Computed values

## Ho2Au2Sn in P42/mnm, (001) slab, top layer a half layer of Sn, then Au
DFT (r2SCAN) results
surface energy: 1.33 J/m²

## Sc3Fe4P4 in Immm
DFT (r2SCAN) results
Vzz(Fe): -1.59 ×10²¹ V/m²
η of the EFG at Fe: 0.71

## Cu2HfTe3 in P21/m
r²SCAN+rVV10 results
cell volume per atom: 25.7 Å³/atom
lab value: Cu2HfTe3 (C2/m): volume = 24.42 Å³/atom (diffraction)

## K3Na2OsO6 in C2/m
DFT (r2SCAN) results
effective mass of electrons along the crystallographic a axis: 1.9 mₑ
me* along b: 2.3 mₑ
conduction-band effective mass normal to the (001) plane: 26 mₑ